Simulation summary

formula; symmetry; case; functional; remark; result; experiment
hexagonal Al1 B2 Ti2; P63/mmc; -; r2SCAN+rVV10; -; formation energy -0.84 eV per atom; -
tetragonal Ge1 In1 N4 P1; I-4; -; DFT-r2SCAN; -; volume 12.4 Å³ per atom; -
trigonal thulium oxysulfide; P-3m1; -; DFT-r2SCAN; -; volume 15.5 Å³ per atom; volume 15.83 Å³/atom (diffraction)
hexagonal Nb2 P1 Te2; P63/mmc; -; r2SCAN+rVV10; -; formation energy -0.70 eV per atom; -
MgAl2Se4; P-3m1; -; r2SCAN+rVV10; -; magnetic moment 0.00 μB per atom; -
rock salt calcium selenide; Fm-3m; -; DFT-PBEsol; -; bulk modulus 52 GPa; bulk modulus 51 GPa
rhombohedral Pb1 Se2 Zn1; R3m; sheet, layer count 4; PBE+D3(BJ); -; cleavage energy 0.34 J/m²; -
trigonal sulfur; P3221; under 1.5 GPa pressure; GW (G0W0@PBE); -; calculated smallest direct gap 2.949 eV; -
hexagonal B2 Ta1 W1; P63/mmc; -; DFT-r2SCAN; -; calculated band gap 0.00 eV; -
cubic Si1 Zr3; Pm-3m; -; DFT-PBE; -; "density of states within about 0.2 eV of the Fermi level 1.011 states/eV per atom; mean Fermi velocity 3.698 10⁵ m/s"; -
tetragonal Al1 Ir2 Ta1; P4/mmm; -; AM05; -; formation energy -0.82 eV per atom; -
orthorhombic Cl6 N1 S2 Sb1; Immm; -; r2SCAN+rVV10; -; "density 2.72 g/cm³; energy above competing phases 72 meV/atom; cohesive energy 2.70 eV/atom"; -
monoclinic As4 F2 O13 Zr2; C2; -; r2SCAN+rVV10; -; "density 3.62 g/cm³; cohesive energy 5.15 eV/atom"; -
trigonal Bi2 In3; P-3m1; -; rev-vdW-DF2; -; magnetic moment 0.00 μB per atom; -
γ-copper(I) bromide; F-43m; -; DFT-PBE; -; volume 23.5 Å³ per atom; volume 23.09 Å³/atom (diffraction)
trigonal As2 C2 Te1; P-3m1; sheet, layer count 2; PBEsol+D3(BJ); -; cleavage energy 0.98 J/m²; -
monoclinic Bi4 Nb1 Rb1 Ti2; C2/m; -; DFT-r2SCAN; -; "density 8.18 g/cm³; energy above competing phases 14 meV/atom; cohesive energy 3.51 eV/atom; states at Fermi level 0.41 per eV per atom"; -
half-Heusler MgCuBi; -; -; DFT-r2SCAN; -; "density 7.66 g/cm³; energy above competing phases 29 meV/atom; cohesive energy 2.78 eV/atom; states at Fermi level 0.15 per eV per atom"; -
trigonal C1 Nb1 Tl1 Zr1; P-3m1; -; DFT-r2SCAN; -; "density 9.62 g/cm³; cohesive energy 6.01 eV/atom; states at Fermi level 0.28 per eV per atom"; -
rhombohedral nickel stannate; R-3; -; r2SCAN+U; -; "spin polarisation of a current along its best direction 0.0 %; largest altermagnetic splitting 0.00 eV; mean altermagnetic splitting 0.000 eV"; -
hexagonal titanium monoantimonide; P6/mmm; -; a learned potential, which relaxed it where DFT didn't; -; "volume, as a learned potential alone relaxes it 21.49 Å³ per atom; formation energy, as a learned potential alone relaxes it -0.481 eV per atom; energy above rivals, as a learned potential alone relaxes it 82 meV per atom"; -
ScAu2; I4/mmm; -; DFT-PBEsol; -; "phonon-limited resistivity at 300 K along the best direction 9.21 μΩ cm; ratio of the highest to the lowest resistivity by direction 1.19; resistivity at 300 K of a square wire 8 nm wide 22.9 μΩ cm"; -
Ag2TeS3; P63cm; -; DFT-HSE06; -; calculated band gap 1.90 eV; -
Rb2LiRhBr6; Pnnm; -; r2SCAN+rVV10; -; "density 4.43 g/cm³; energy above competing phases -15 meV/atom; cohesive energy 3.20 eV/atom"; -
tetragonal silver gallium telluride; I-42d; -; DFT-PBEsol; -; "density 6.022 g/cm³; mean distance to the nearest neighbour 2.663 Å; lattice constant a 6.271 Å; lattice constant c 12.14 Å"; density 6.05 g/cm³ (chalcopyrite, X-ray), a = 6.301, c = 11.96 Å (chalcopyrite, 298 K)
bcc Fe; Im-3m; (111) surface, 11.3 Å film; revPBE; doubtful: it includes the strain energy of another functional's geometry; surface energy 2.60 J/m²; Fe (Im-3m): mean surface energy 2.1 J/m² (generally measured just below the melting point)
tetragonal Ac2 In4 Rh1 Tl4; P4/mmm; -; DFT-r2SCAN; -; "density 10.04 g/cm³; energy above competing phases 6 meV/atom; cohesive energy 3.21 eV/atom; states at Fermi level 0.39 per eV per atom"; -
orthorhombic Ag1 Cs1 F6 Ni1; F222; -; r2SCAN+U; -; magnetic moment 0.00 μB per atom; -
rhombohedral In1 N3 Ti4; R-3m; -; DFT-r2SCAN; -; formation energy -1.57 eV per atom; -
orthorhombic nickel germanide (010); -; thickness t = 5.2 Å; DFT-PBEsol; -; work function 4.53 eV; -
tetragonal strontium stannate; P4/mbm; -2.25% biaxial strain parallel to (001), zero out-of-plane strain; DFT-PBE; -; "hole mass (harmonic mean over directions) 0.992 m_e; energy relative to the unstrained cell 15.05 meV/atom; mean in-plane stress, positive in tension -7.813 GPa"; -
triclinic Ba1 Fe3 Ga1 S7; P1; -; DFT-r2SCAN; -; magnetic moment 0.42 μB per atom; -